Experimentally, ScN (cubic, Fm-3m) has a thermal conductivity of 27.9 W/(m K). h-ScN (P63/mmc, #194) was studied in DFT-PBEsol, where its lowest optical phonon frequency at Γ (imaginary shown as negative) equals 240.1 cm-1, its lattice thermal conductivity (κxx + κyy + κzz)/3 at 300 K equals 74.21 W/m·K, its phonon thermal conductivity perpendicular to the c-axis at 300 K equals 50.86 W/m·K, its c-axis component of the lattice thermal conductivity tensor at 300 K equals 120.9 W/m·K and its Tr(κL)/3 at 300 K with zero isotopic mass variance equals 74.23 W/m·K. Within DFT-PBEsol, Pb2NH (R-3m) is found to have a lowest optical phonon frequency at Γ (imaginary shown as negative) of -227.0 cm-1. An isolated sheet of As2Se3 (in-plane εxx = εyy = +2.4%) was studied in DFT (r2SCAN) (remark: doubtful: it relaxed to a cell whose proportions differ from the given one's by over 8%), where its lowest optical phonon frequency at Γ (imaginary shown as negative) equals 26.20 cm-1. Within DFT-PBEsol, PbAs2O6 (P-31m) is found to have a lowest optical phonon frequency at Γ (imaginary shown as negative) of 84.75 cm-1. Within PET-OMAD-S (machine-learned potential), SnCdSe2 (P4/mmm, #123) is found to have a lowest optical phonon frequency at Γ (imaginary shown as negative) of 37.70 cm-1. sinoite (Si2N2O) (under uniaxial strain of +1% in the [010] direction) was studied in DFT-PBEsol, where its lowest optical phonon frequency at Γ (imaginary shown as negative) equals 171.1 cm-1, its lattice thermal conductivity (κxx + κyy + κzz)/3 at 300 K equals 75.61 W/m·K and its Tr(κL)/3 at 300 K with zero isotopic mass variance equals 76.73 W/m·K. Within PET-OMat-S (machine-learned potential), MgCu2-type ZrW2 is found to have a lowest optical phonon frequency at Γ (imaginary shown as negative) of 134.5 cm-1. Within DFT-PBEsol, cubic K3Sb (Fm-3m, #225) is found to have a lowest optical phonon frequency at Γ (imaginary shown as negative) of 60.50 cm-1. In the lab, unstrained ScNiSb (F-43m) shows a thermal conductivity of 8.1 W/(m K) (295 K, measured total). half-Heusler ScNiSb (F-43m) (+2.4% uniaxial strain along [001]) was studied in DFT-PBEsol, where its lowest optical phonon frequency at Γ (imaginary shown as negative) equals 192.6 cm-1, its lattice thermal conductivity (κxx + κyy + κzz)/3 at 300 K equals 13.19 W/m·K, its phonon thermal conductivity perpendicular to the c-axis at 300 K equals 13.74 W/m·K, its c-axis component of the lattice thermal conductivity tensor at 300 K equals 12.07 W/m·K and its Tr(κL)/3 at 300 K with zero isotopic mass variance equals 13.61 W/m·K. cubic ReO3 (Pm-3m, #221) (under an applied pressure of 20 GPa) was studied in DFT-PBEsol, where its lowest optical phonon frequency at Γ (imaginary shown as negative) equals 362.4 cm-1. Within DFT-PBE, an isolated sheet of WMoSe4 (in-plane εxx = εyy = +1%) is found to have a lowest optical phonon frequency at Γ (imaginary shown as negative) of 97.99 cm-1. MgZnO2 (P-6m2, #187) (under uniaxial strain of +1% in the [1-100] direction) was studied in PET-OMat-S (machine-learned potential), where its lowest optical phonon frequency at Γ (imaginary shown as negative) equals 192.6 cm-1. zinc-blende GaAs (F-43m, #216) (under uniaxial strain of -2.4% in the [110] direction) was studied in DFT-PBEsol, where its lowest optical phonon frequency at Γ (imaginary shown as negative) equals 264.6 cm-1. RuPt2Ni (P4/mmm) was studied in DFT-PBE, where its lowest optical phonon frequency at Γ (imaginary shown as negative) equals 108.5 cm-1. In experiments on SrF2 (Fm-3m), the thermal conductivity is 8 W/(m K) (undoped). In experiments on unstrained SrF2 (Fm-3m), the thermal conductivity is 9.035 W/(m K) (300 K) and the thermal conductivity is 8 W/(m K) (295 K). strontiofluorite (SrF2) (biaxial ε∥ = -2.4%, (001) plane) was studied in DFT-PBEsol, where its lowest optical phonon frequency at Γ (imaginary shown as negative) equals 231.6 cm-1, its lattice thermal conductivity (κxx + κyy + κzz)/3 at 300 K equals 11.86 W/m·K, its phonon thermal conductivity perpendicular to the c-axis at 300 K equals 11.93 W/m·K, its c-axis component of the lattice thermal conductivity tensor at 300 K equals 11.72 W/m·K and its Tr(κL)/3 at 300 K with zero isotopic mass variance equals 11.88 W/m·K. Within DFT-PBEsol, BGaAl2N4 (I-4) is found to have a lowest optical phonon frequency at Γ (imaginary shown as negative) of 282.1 cm-1, a relative permittivity εr (electronic contribution, averaged over directions) of 5.126, a lattice thermal conductivity (κxx + κyy + κzz)/3 at 300 K of 70.67 W/m·K, a phonon thermal conductivity perpendicular to the c-axis at 300 K of 73.30 W/m·K, a c-axis component of the lattice thermal conductivity tensor at 300 K of 65.42 W/m·K and a Tr(κL)/3 at 300 K with zero isotopic mass variance of 75.08 W/m·K.